Computed values

With PET-OMAD-S (machine-learned potential), we obtain for zinc-blende CdS (+1.5% biaxial strain in the (001) plane) an average volume per atom of 24.9 Å³ per atom. Measurements on unstrained CdS (F-43m) find a volume of 24.81 Å³/atom (diffraction). With PET-OMAD-S (machine-learned potential), we obtain for L21 TiNi<sub>2</sub>Ga an average volume per atom of 12.3 Å³ per atom. Experiment gives it a volume of 12.71 Å³/atom (diffraction). Calculations on rhombohedral Cr<sub>2</sub>O<sub>3</sub> (R-3c, rhombohedral) with hybrid DFT (HSE06) yield a theoretical direct band gap of 4.468 eV and a maximum site-projected spin moment of 2.834 μ_B. Experiment gives Cr2O3 (R-3c) an ordered moment of 2.8 μB (for Cr, 4.2 K). Experiment gives Cr2O3 (corundum, R-3c) a smallest direct gap of 3.2 eV (film, 300 K, UV-Vis-IR absorption). Calculations on trigonal GaBP<sub>2</sub> (P3m1, trigonal) with GW (G0W0@PBE) yield a theoretical E<sub>g</sub> of 0.99 eV. Calculations on benitoite (BaTiSi<sub>3</sub>O<sub>9</sub>) with DFT (r2SCAN) yield a K<sub>0</sub> of 120 GPa. When it is measured, the bulk modulus is 117.9 GPa (benitoite, low-pressure hexagonal, single crystal, single-crystal X-ray diffraction compression). With DFT (PBE), we obtain for KFeAlH6 (F-43m) a ΔH<sub>f</sub> of 0.14 eV per atom. With r2SCAN+rVV10, we obtain for ilmenite-type ZnTiO<sub>3</sub> a ΔH<sub>f</sub> of -2.71 eV per atom. Experimentally, ZnTiO3 (R-3) has a formation enthalpy of -309.1 kcal/mol (298 K). With DFT (PBEsol), we obtain for cubic TiNbMoRu (F-43m, cubic) (remark: without LO-TO splitting) a maximum zone-center phonon frequency (no LO-TO splitting) of 267 cm⁻¹. With r2SCAN+rVV10, we obtain for tetragonal Rb<sub>2</sub>MoBr<sub>6</sub> (I4/mmm, tetragonal) a density of 4.36 g/cm3, an energy relative to competing phases of -48 meV atom⁻¹ and a cohesive energy per atom of 3.17 eV per atom. Calculations on CaB3C3 (P-62m) (wavelength: 532, thickness: 10) with DFT (PBEsol) yield a minimum plasma energy over polarizations of 0.55 eV, a photon-energy span of the optically clear window above the lowest-lying plasmon mode of 0.20 eV, a reflectance (532 nm) of 32 %, a plasmonic quality factor −ε<sub>1</sub>/ε<sub>2</sub> at 532 nm of 0.00, a CIELAB L* of 59 and a color coordinate a* of -15. With DFT (r2SCAN), we obtain for LiTaOsSn (F-43m) a rigidity modulus of 88 GPa and a modulus of elasticity in tension of 229 GPa. With hybrid DFT (HSE06), we obtain for tetragonal MgHfN<sub>2</sub> (I4<sub>1</sub>/amd, tetragonal) a theoretical E<sub>g</sub>^dir of 1.80 eV, a density of 8.59 g/cm3 and an energy relative to competing phases of -148 meV atom⁻¹. Calculations on cubic CsAg (F-43m, cubic) with DFT (PBE) yield a density of 2.51 g/cm3, an energy relative to competing phases of 181 meV atom⁻¹ and a cohesive energy per atom of 1.44 eV per atom. With phonons at Γ and the response to a field (r2SCAN), we obtain for Si-wadeite (K<sub>2</sub>Si<sub>4</sub>O<sub>9</sub>) (temperature: 300, bands: hse06, carriers: holes, doping: 19) a static dielectric constant ε<sub>s</sub> (AMSET input) of 7.0 and an effective PO phonon energy ħω_PO of 53 meV. With VASP (PBEsol with hybrid band edges), we obtain for GaAs–17% AlAs solid solution with 10^20.65 cm⁻³ Be doping, grown at 900 °C (anion share 0.7) a supersaturation (μ − μ<sub>sat</sub>) of 0.0431 eV. Calculations on cubic HfMnNi<sub>2</sub> (Fm-3m, cubic) with DFT (r2SCAN) yield an average volume per atom of 14.1 Å³ per atom. Calculations on TaW2Mo (F-43m) with PET-OMAD-S (machine-learned potential) yield a G<sub>VRH</sub> of 97.64 GPa, a Young's modulus (Voigt–Reuss–Hill average) of 260.4 GPa, an elastic constant C<sub>11</sub> of 405.0 GPa, an elastic constant C<sub>12</sub> of 188.1 GPa, an elastic constant C<sub>44</sub> of 91.02 GPa and a Poisson's ratio (Hill) of 0.333. With r2SCAN+rVV10, we obtain for tetragonal Cs<sub>4</sub>UO<sub>5</sub> (I4, tetragonal) a density of 6.03 g/cm3, an energy relative to competing phases of 38 meV atom⁻¹ and a cohesive energy per atom of 4.75 eV per atom. With DFT (PBEsol), we obtain for rhombohedral BeZnS<sub>2</sub> (R3m, rhombohedral) (+0.5% uniaxial strain along [0001]) a theoretical E<sub>g</sub> of 2.67 eV. With r2SCAN+rVV10, we obtain for monoclinic Rb<sub>7</sub>Au<sub>3</sub>W<sub>2</sub>O<sub>8</sub> (Cm, monoclinic) a ΔH<sub>f</sub> of -1.63 eV per atom. With DFT (r2SCAN), we obtain for monoclinic Cd<sub>2</sub>ZnTe<sub>3</sub> (Pm, monoclinic) a density of 5.666 g/cm3, a mean distance to the closest neighbouring atom of 2.726 angstrom, a lattice parameter a of 7.860 angstrom, a cell length b of 4.520 angstrom, a lattice parameter c of 11.10 angstrom and a cell angle beta (conventional cell) of 90.07 deg. Calculations on a sheet of trigonal H<sub>2</sub>P<sub>2</sub>ZrO<sub>6</sub> (P-3m1, trigonal) (2 layers) with PET-MAD-S 1.6+D3(BJ) (machine-learned potential) yield a cleavage energy of 0.30 J/m2. With DFT (LDA), we obtain for GaB2P3 (P3m1) a lowest Γ-point phonon frequency excluding acoustic modes (imaginary reported as negative) of 106.0 cm⁻¹. With DFT (r2SCAN), we obtain for tetragonal Hf<sub>3</sub>TcCl<sub>2</sub> (P4mm, tetragonal) a solar absorptance of a flat surface of 57 %, a plasmonic quality factor −ε<sub>1</sub>/ε<sub>2</sub> at 633 nm of 0.00, a reflectance (633 nm) of 43 % and a light transmittance τ<sub>v</sub> of a layer of thickness 10 nm under daylight illumination of 27 %. With DFT (r2SCAN), we obtain for TlFeSe2 (C2/m) an average volume per atom of 27.2 Å³ per atom. Measurements on it find a volume of 25.75 Å³/atom (diffraction). Calculations on cubic MgSe (I-43m, cubic) with hybrid DFT (HSE06) yield a theoretical E<sub>g</sub> of 3.70 eV. As measured, MgSe (zinc blende, F-43m) has a band gap of 4.05 eV (300 K). With hybrid DFT (HSE06), we obtain for orthorhombic Li<sub>3</sub>NbO<sub>4</sub> (Pmn2<sub>1</sub>, orthorhombic) a theoretical E<sub>g</sub> of 7.12 eV. With DFT (r2SCAN), we obtain for orthorhombic CaAc<sub>2</sub>S<sub>4</sub> (Pbam, orthorhombic) a density of 5.30 g/cm3, an energy relative to competing phases of 67 meV atom⁻¹ and a cohesive energy per atom of 5.44 eV per atom. Calculations on hexagonal NbMnGe (P-62m, hexagonal) with DFT (r2SCAN) yield a density of 7.93 g/cm3, an energy relative to competing phases of -58 meV atom⁻¹, a cohesive energy per atom of 4.95 eV per atom and a density of states at the Fermi energy of 0.57 per eV per atom. Calculations on monoclinic NbMoCl<sub>8</sub> (C2, monoclinic) with r2SCAN+rVV10 yield a density of 3.31 g/cm3, an energy relative to competing phases of 59 meV atom⁻¹ and a cohesive energy per atom of 3.72 eV per atom. With DFT (r2SCAN), we obtain for orthorhombic Mn<sub>2</sub>FeSi (Cmcm, orthorhombic) a density of 6.65 g/cm3, a cohesive energy per atom of 4.17 eV per atom and a density of states at the Fermi energy of 0.33 per eV per atom. Calculations on tetragonal Co<sub>2</sub>Ni<sub>3</sub>Zn<sub>5</sub> (P4/mmm, tetragonal) (double counting: fixed, kelvin: 600) with PBEsol+DMFT at 600 K with a fixed double counting yield a magnetic-ion character at the poorer band edge in DMFT, set to 0 if gapless or if a wide band determines the gap of 0.0 %.